Zr$_{4}$AsS$_{5}$ in C2/m
functional: DFT-HSE06
electronic density of states near the Fermi level (within about 0.4 eV): 0.344 states/eV per atom

ScNbSi$_{2}$O$_{8}$ in I-4m2
functional: DFT-r2SCAN
maximum thickness-shear-mode (TSM) coupling coefficient k²: 2.7 %
thin-film piezo coefficient e31f (max.): 0.76 C m⁻²
highest piezoelectric harvester figure of merit: 4.5 GPa

ordered W$_{0.5}$Mo$_{0.5}$O$_{3}$ in R3
functional: DFT-r2SCAN
density: 5.79 g/cc
energy above the convex hull of competing phases: 19 meV atom⁻¹
cohesive energy: 6.00 eV atom⁻¹

Sr$_{2}$CuO$_{2}$F in R-3m
functional: HSE06+BSE
E$_{B}$ of the lowest-lying direct exciton: 1.574 eV
lowest bright exciton energy: 2.858 eV

junction between YAlO$_{3}$ and Sr$_{0.5}$Ca$_{0.5}$Ti$_{0.25}$Ge$_{0.75}$O$_{3}$, (001) orientation, at the in-plane lattice constant of YAlO$_{3}$
functional: a dielectric-dependent hybrid with spin–orbit coupling
remark: this method failed a lab check: barrier for electrons
ΔE$_{c}$ (Sr$_{0.5}$Ca$_{0.5}$Ti$_{0.25}$Ge$_{0.75}$O$_{3}$ relative to YAlO$_{3}$): -2.785 eV

Cs$_{2}$HgSe$_{2}$ in Pbam
functional: r2SCAN+rVV10
electron effective mass m$_{e}$* along the a direction: 0.30 mₑ
electron m* (∥ b): 0.77 mₑ
m$_{e}$*[001]: 0.89 mₑ

MgCu$_{5}$Zn$_{7}$ in Imm2
functional: DFT-r2SCAN
worst-axis ρ$_{0λ}$: 16.1 ×10⁻¹⁶ Ω m²

TlBiS2 in R-3m, Pb on Bi's site, in the growth that favours it most
functional: r2SCAN+rVV10 with HSE06 band edges
defect formation energy at the valence band maximum (q = 0): 0.28 eV
defect formation energy at the valence band maximum (q = -1): 0.28 eV

thallium bromide (TlBr) in P6$_{3}$/mmc
functional: DFT-r2SCAN
cell volume per atom: 37.0 A^3/atom
lab value: TlBr (Pm-3m): volume = 31.52 Å³/atom (diffraction)

KSmP$_{2}$S$_{6}$ in P2$_{1}$, at T = 300 K
functional: DFT-r2SCAN
grain-interior phonon thermal conductivity parallel to a at 100 nm grain size: 0.98 W/(m K)
κ$_{L}$ along b in a single 100 nm grain: 0.98 W/(m K)
lattice thermal conductivity along the c axis within a single 100 nm grain: 0.42 W/(m K)

La$_{7}$Co$_{2}$Ag$_{2}$ in Imm2
functional: DFT-r2SCAN
small-sphere absorption in water over the 400–700 nm range: 18 μm²/μm³
small-sphere absorption in water over the 700–1350 nm range: 4.5 μm²/μm³

AgInGa in F-43m
functional: DFT-r2SCAN
remark: metallic, and in good metals electrons carry most of the heat
bulk-to-shear modulus ratio: 4.83
longitudinal wave speed c$_{L}$: 3.26 km s⁻¹
shear wave velocity: 1.31 km s⁻¹
mean sound velocity v$_{m}$: 1.49 km s⁻¹
Debye characteristic temperature: 158 K
minimum lattice thermal conductivity: 0.42 W/(m K)

bismuth platinate pyrochlore, platinum-on-bismuth antisite defect ($\mathrm{Pt_{Bi}}$), host decomposition products as atomic reservoirs
functional: r2SCAN with HSE06 band edges
defect formation energy with E$_{F}$ halfway between the VBM and CBM: 1.40 eV

Ba$_{6}$AgTe$_{2}$I$_{3}$ in C2/m
functional: r2SCAN+rVV10
NN Ag–Ba separation: 3.31 angstrom
NN Ba–Te separation: 3.44 angstrom
NN Ba–I separation: 3.58 angstrom

Rb$_{2}$TlCd$_{2}$Br$_{7}$ in I4/mmm
functional: r2SCAN+rVV10
E$_{form}$: -1.33 eV atom⁻¹

BaPbCu4O6 in C2/m
functional: SevenNet-0 (machine-learned potential)
remark: doubtful: the cell and its end members may not have kept one structure
E$_{mix}$ (ref. BaCu$_{2}$O$_{3}$ and PbCu$_{2}$O$_{3}$, both Cmmm): 5.389 meV atom⁻¹

ordered In$_{0.875}$Al$_{0.125}$P in F-43m
functional: r2SCAN+rVV10 and r2SCAN
maximum thickness-shear-mode (TSM) coupling coefficient k²: 0.0 %
thin-film piezo coefficient e31f (max.): 0.04 C m⁻²
highest piezoelectric harvester figure of merit: 0 GPa

Na$_{3}$Y(CO$_{3}$)$_{3}$ in Ama2, at T = 300 K
functional: DFT-r2SCAN
median heat-carrier speed: 3.0 km s⁻¹

LaAg$_{2}$Al$_{2}$ in I4/mmm
functional: SevenNet-l3i5 (machine-learned potential)
min. optical phonon freq. at Γ (imag. as negative): 75.06 cm⁻¹

Ti2Pt9Ge in P4/mmm
functional: DFT-r2SCAN
unscreened intraband plasma energy: 2.04 eV
lowest bare plasma energy over all polarisations: 1.80 eV
solar-weighted absorptance of an optically thick sample: 40 %
T$_{lum}$ (film thickness 10 nm): 9 %
width of the hyperbolic region: 0.00 eV
average interband contribution to Im(ε) in the 800–2500 nm range: 40

C15H23NO in C2
functional: r2SCAN+rVV10
electron band mass: 4.90 mₑ

fayalite (iron orthosilicate), at T = 600 K
functional: r2SCAN+U
Λ$_{median}$ of heat-carrying phonons: 6.0 nm
median heat-carrier speed: 3.3 km s⁻¹
median relaxation time of heat-carrying phonons: 1.8 ps

BiSnSbO$_{6}$ in P-31c, tin-on-bismuth antisite defect ($\mathrm{Sn_{Bi}}$)
functional: DFT-HSE06
(+/−) transition level above the valence band: 1.91 eV
(+/−) transition level below the conduction band: 1.53 eV

KHSe in R3m
functional: DFT-PBEsol
min. optical phonon freq. at Γ (imag. as negative): 90.24 cm⁻¹
mean electronic dielectric constant ε$_{∞}$: 3.365
directionally averaged long-wavelength refractive index: 1.834

a-As-Ge-Te-S (21 at.% Ge, 20 at.% Te and 10 at.% S, balance As)
functional: r2SCAN+rVV10
remark: a learned potential made the glass; this method failed its lab check; its conductivities tend to be low
thermal conductivity at 600 K from Allen-Feldman theory: 0.161 W/(m K)

Zn$_{3}$BeO$_{4}$ in Pmn2$_{1}$, vacant beryllium site ($\mathrm{Va_{Be}}$), optimal growth conditions for forming the defect
functional: r2SCAN with HSE06 band edges
defect formation energy with E$_{F}$ halfway between the VBM and CBM: 3.98 eV

SrHfZr$_{2}$N$_{4}$ in R-3m
functional: DFT-r2SCAN
RMS Fermi velocity v$_{F}$,rms: 7.30 10⁵ m/s
plasma frequency ω$_{p}$ along a: 4.80 eV
b-axis plasma energy ħω_p: 4.80 eV
plasma frequency along the c axis: 4.44 eV
middle plasma frequency divided by the lowest: 1.1

MgPdInSb$_{3}$ in R3m
functional: r2SCAN+rVV10
cell volume per atom: 26.8 A^3/atom

PtSnSeS$_{2}$ in C2/m
functional: DFT-HSE06
computed minimum vertical band gap: 1.962 eV

ordered YSb$_{0.8}$As$_{0.2}$ in I4/mmm
functional: r2SCAN+rVV10
N(E$_{F}$) with SOC: 0.12 per eV per atom

WC-type niobium nitride in P-6m2
functional: DFT-r2SCAN
average linear thermal expansion coefficient at 300 K: 4.4 10⁻⁶/K
linear thermal expansivity α averaged over the range 300–1000 K: 5.5 10⁻⁶/K
full-QHA average linear expansion coefficient α at 300 K: 4.5 10⁻⁶/K
Gruneisen constant at 300 K: 1.54
thermal pressure coefficient at 300 K: 4.3 MPa/K
ΔV$_{ZP}$/V$_{static}$: 0.55 % of volume
lab value: NbN (fcc, Fm-3m): linear thermal expansion coefficient = 10.1 10⁻⁶/K

CuGaI$_{3}$Br in P1
functional: r2SCAN+rVV10
vibrational free energy F$_{vib}$ at T = 50 K: 18 meV atom⁻¹
vibrational free energy F$_{vib}$ at T = 100 K: 9 meV atom⁻¹
vibrational free energy F$_{vib}$ at T = 200 K: -23 meV atom⁻¹
vibrational free energy F$_{vib}$ at T = 298 K: -67 meV atom⁻¹
vibrational free energy F$_{vib}$ at T = 600 K: -244 meV atom⁻¹
vibrational free energy F$_{vib}$ at T = 1000 K: -540 meV atom⁻¹